DFT results

formula  symmetry  case  theory  remark  result  experimental value
hexagonal La2O3  -  nitrogen incorporated on the oxygen sublattice  DFT-r2SCAN  N_O(+4) may not be converged; N_O(+3) may not be converged  metastable (+3/+4) charge transition level above the VBM 0.91 eV  -
HoCoGe  Pnma  -  DFT-r2SCAN  -  Ge 4p orbital occupancy per atom 3.2; occupied Ge 4p band center relative to the Fermi level -2.94 eV  -
stage-2 lithiated graphite (LiC12)  -  atomically thin sheet, 3-layer slab  rev-vdW-DF2  -  cleavage energy 0.46 J m-2  -
RbMnBi  P4/nmm  -  DFT-HSE06  -  calculated Eg (direct) 1.163 eV; largest atomic spin magnetic moment 4.404 μB  ordered moment = 4.24 μB (for Mn, at 4.2 K, by neutron diffraction, on a powder)
ordered ZnTe0.5Se0.5  I-42d  tellurium-on-zinc antisite  r2SCAN+rVV10 with HSE06 band edges  -  unpaired electron count at charge +2 0.00; unpaired electron count at charge +1 1; unpaired electron count at charge 0 0.00; unpaired electron count at charge -1 1; unpaired electron count at charge -2 0.00  -
Te2O3F2  P-1  ε_biax = -1% in the (001) plane  HSE06+D3(BJ)  -  lowest zone-center optical phonon frequency (negative if imaginary) 78.73 1/cm  -
K4Np3VS8  R-3m  -  r2SCAN+rVV10  -  vanadium electric field gradient (Vzz) -1.00 ×10²¹ V/m²; V quadrupolar asymmetry parameter ηQ 0.00; V quadrupolar coupling constant CQ (absolute value) 1.26 MHz; highest zero-field quadrupole resonance frequency of the V nuclei 0.271 MHz  -
zinc monoarsenide (010) on bismuth ferrite (11-20)  -  -  r2SCAN+rVV10  -  separation work 1.33 J m-2; shortest nearest-neighbour distance across the interface 1.92 Å; interface dipole (ID) -0.13 eV  -
zincblende BeTe  -  -  r2SCAN, without spin-orbit coupling, at 300 K  -  m*_DOS,e 1.07 mₑ; valence-band DOS effective mass 1.40 mₑ  -
LiCu2TaSeS3  C2  -  DFT-HSE06  -  crystal density 4.229 g/cm³; average nearest-neighbor distance 2.347 Å; lattice parameter along the a axis 11.21 Å; length of lattice vector b 11.21 Å; cell parameter along the c axis 8.216 Å; conventional unit cell angle β 131.7 deg  -
Sc4Fe3In16  P4/mmm  -  DFT-r2SCAN  -  scandium electric field gradient (Vzz) 0.89 ×10²¹ V/m²; Sc quadrupolar asymmetry parameter ηQ 0.68; Sc quadrupolar coupling constant CQ (absolute value) 4.72 MHz; highest zero-field quadrupole resonance frequency of the Sc nuclei 0.961 MHz  -
C6H10Br2Cl2CuN8  P2_1/c  -  r2SCAN+rVV10  -  H 1s orbital occupancy per atom 0.6; DOS-weighted average of E − E_VBM over occupied H 1s states -6.56 eV; Br 4p orbital occupancy per atom 5.6; DOS-weighted average of E − E_VBM over occupied Br 4p states -1.61 eV; Cl 3p orbital occupancy per atom 5.1; DOS-weighted average of E − E_VBM over occupied Cl 3p states -3.21 eV  -
CsAlCl4  Pnma  holes  HSE06+SOC  The holes are so heavy that they may hop rather than move in bands, which the calculation assumes  highest power factor normalised by the relaxation time at 300 K 7.4 ×10¹⁰ W/(m K² s); highest power factor normalised by the relaxation time at 600 K 8.6 ×10¹⁰ W/(m K² s); highest power factor normalised by the relaxation time at 900 K 9.2 ×10¹⁰ W/(m K² s)  -
RbSnGeCl5  C2/c  -  r2SCAN+rVV10  -  ΔE_hull 95 meV per atom; cohesion energy 3.21 eV/atom; crystal density 3.00 g/cm³; heat of formation with spin-orbit effects included -1.341 eV/atom  -
ZnRh2O4  Fd-3m  at 300 K  DFT-r2SCAN  -  cubic-to-harmonic force ratio in percent at classical thermal displacements 14; percentage of the inverse lifetime of heat-carrying phonons due to four-phonon collisions 6; percentage of lattice thermal conductivity from wave-like tunnelling 1  -
NaGaSi2O6 clinopyroxene  -  -  DFT-r2SCAN  -  sodium electric field gradient (Vzz) 1.34 ×10²¹ V/m²; Na quadrupolar asymmetry parameter ηQ 0.08; Na quadrupolar coupling constant CQ (absolute value) 3.37 MHz; highest zero-field quadrupole resonance frequency of the Na nuclei 1.69 MHz; gallium electric field gradient (Vzz) -0.97 ×10²¹ V/m²; Ga quadrupolar asymmetry parameter ηQ 0.14  -